First-principles data

Q: What does HSE give for Ca3Ta4O12F2 (#166)?
A: The computed direct gap E_g^dir is 5.37 eV, the computed SOC-corrected band gap is 5.01 eV and the computed smallest direct gap including spin–orbit coupling (SOC) is 5.24 eV.

Q: What does HSE give for C14H12N6S2 (#2)?
A: The computed direct gap E_g^dir is 3.24 eV and the computed SOC-corrected band gap is 3.22 eV.

Q: What does HSE give for ZnMn3O6 (zinc manganese oxide) (#14)?
A: The computed direct gap E_g^dir is 2.51 eV.

Q: What does HSE give for BiCu3Se3 (bismuth copper selenide) (#148)?
A: The computed direct gap E_g^dir is 1.37 eV, the computed SOC-corrected band gap is 0.64 eV and the computed smallest direct gap including spin–orbit coupling (SOC) is 0.69 eV.

Task: estimate the HSE result for LaHoPdSe3 (lanthanum holmium palladium selenide) (#11) (remark: 4f levels left out).
Answer: computed direct gap E_g^dir 0.55 eV

Task: estimate the r2SCAN+rVV10 result for LiPb2InBr6 (R3).
Answer: computed direct gap E_g^dir 2.73 eV and computed SOC-corrected band gap 1.68 eV

Q: What does HSE give for La5GdO8 (lanthanum gadolinium oxide) (#156)?
A: The computed direct gap E_g^dir is 1.16 eV.

Q: What does r²SCAN give for NaTaWN4 (sodium tantalum tungsten nitride) (#82)?
A: The computed direct gap E_g^dir is 2.67 eV.

Q: What does r²SCAN give for RbSbTeO6 (#149)?
A: The computed direct gap E_g^dir is 3.66 eV.

Task: estimate the HSE result for AgSnAsTe3 (#11).
Answer: computed direct gap E_g^dir 0.92 eV, computed SOC-corrected band gap 0.57 eV and computed smallest direct gap including spin–orbit coupling (SOC) 0.86 eV

Task: estimate the HSE result for Ti9O17 (titanium oxide) (#2).
Answer: computed direct gap E_g^dir 1.30 eV

Q: What does HSEsol give for Sc2Ge2O7 (Fd-3m)?
A: The computed direct gap E_g^dir is 5.77 eV, the crystal density is 5.34 g/cc and the energy relative to competing phases is -11 meV/atom.

Q: What does r2SCAN+rVV10 give for Cs2LiHSe (#38)?
A: The computed direct gap E_g^dir is 2.70 eV.

Task: estimate the HSE result for PdO2 (palladium oxide) (#164).
Answer: computed direct gap E_g^dir 2.88 eV

Task: estimate the HSE result for PdC10N2H10Cl4 (#12).
Answer: computed direct gap E_g^dir 2.52 eV and computed SOC-corrected band gap 2.42 eV

Q: What does HSE give for Li3FeN2 (lithium iron nitride) (#64)?
A: The computed direct gap E_g^dir is 3.07 eV.

Q: What does r²SCAN give for MoO3 (molybdenum oxide) (#173)?
A: The computed direct gap E_g^dir is 2.95 eV.
In the lab, MoO3 (orthorhombic alpha-MoO3, Pnma) shows a smallest direct gap of 3.2 eV (nanostructure, diffuse reflectance spectroscopy).

Q: What does HSE give for FeAl3N4 (iron aluminum nitride) (#186)?
A: The computed direct gap E_g^dir is 3.45 eV.

Q: What does r²SCAN give for MgGeF6 (#148)?
A: The computed direct gap E_g^dir is 7.20 eV.

Task: estimate the HSE result for ZnGaON (#31).
Answer: computed direct gap E_g^dir 2.72 eV and computed SOC-corrected band gap 2.72 eV

Task: estimate the HSE result for In2AlN3 (Cmc21).
Answer: computed direct gap E_g^dir 2.10 eV, computed SOC-corrected band gap 2.10 eV, crystal density 6.12 g/cc and energy relative to competing phases 63 meV/atom

Task: estimate the r2SCAN+rVV10 result for InSnAsO6 (#163).
Answer: computed direct gap E_g^dir 2.23 eV

Q: What does r²SCAN give for Na2CeTeO6 (#148)?
A: The computed direct gap E_g^dir is 2.27 eV and the computed SOC-corrected band gap is 2.18 eV.

Q: What does HSE give for Ba4Sm2Cu2O9 (barium samarium copper oxide) (#118) (remark: 4f levels left out)?
A: The computed direct gap E_g^dir is 3.63 eV.